When RaCoTeO6 [C2] is calculated with HSE, the maximum absolute local magnetic moment on Co (atomic-sphere integration) is 0.96 μB.
We ran GGA-PBEsol on orthorhombic Cd3GeS3Te [Amm2] (biaxially strained by -4.5% in the (001) plane) and found that its hole effective mass (harmonic mean over directions) is 0.479 m0, its total energy per atom referenced to zero strain is 17.37 meV atom⁻¹ and its mean biaxial stress (tension positive) is -2.444 GPa.
When orthorhombic O4Pr2SiTe (at T = 300 K) is calculated with r²SCAN, the cubic force at classical thermal amplitudes (% of harmonic) is 15, the percent 4-phonon contribution to τ⁻¹ of heat-carrying phonons is 9 and the percentage of lattice thermal conductivity from wave-like tunnelling is 8.
We ran HISS on the (1 1 0) surface plane of chalcopyrite BCuSe2 (5.6 Å thick) and found that its surface electron affinity χ is 4.09 eV.
When HgBr (I4/mmm) is measured, the density is 7.51 g/cm³ and a = 4.65, c = 11.12 Å (calomel type (D3_1)). When tetragonal mercurous bromide [I4/mmm] is calculated with HSE06+D3, the density is 7.292 g cm⁻³, the average nearest-neighbor distance ⟨dNN⟩ is 2.556 Å, the lattice parameter c is 11.25 Å and the mean first-shell distance at the Br site is 2.556 Å.
We ran HISS on the (001) surface of Bi2O2Se [C2/c] (8.6 Å film) and found that its calculated band gap is 2.96 eV.
When unstrained Ba2YTaO6 (Fm-3m) is measured, the band gap is 4.6 eV (powder, diffuse reflectance). When monoclinic barium yttrium tantalate [C2/m] (constrained to the Ba2LaTaO6 lattice) is calculated with M05, the calculated smallest valence-to-conduction band gap at the same k-point is 5.921 eV.
We ran r²SCAN on tetragonal Y4Mg3Au intermetallic [P4/mmm] and found that its absorption cross section per particle volume (C_abs/V) for a small sphere immersed in water, 400 to 700 nm is 22 μm²/μm³ and its absorption cross section per particle volume (C_abs/V) for a small sphere immersed in water, 700 to 1350 nm is 7.2 μm²/μm³.
When RbBa2IO6 [R-3] is calculated with r²SCAN, the oxygen 2p occupation number per atom is 5.2 and the barycentre of the filled part of the O 2p band referenced to the valence band edge Ev is -1.84 eV.
When a Gd-on-Ag substitution in tetragonal silver copper niobium selenide AgCu2NbSe4 [P-42m] is calculated with r2SCAN+rVV10 with HSE06 band edges (remark: 4f levels left out), the (1+/0) charge transition level above the VBM is 1.32 eV, the (1+/0) charge transition level below the CBM is 0.70 eV and the (0/1-) charge transition level above the VBM is 1.87 eV.
When triclinic NiRe2O8·4H2O [P-1] is calculated with r2SCAN+U+rVV10, the calculated band gap is 3.59 eV.
We ran r2SCAN+rVV10 with HSE06 band edges on SiO2(001) (I-42d) on polar orthorhombic ZrO2(100), fit 3 and found that its valence band step from ZrO2 to SiO2 is -1.43 eV and its conduction band step from ZrO2 to SiO2 is 0.893 eV.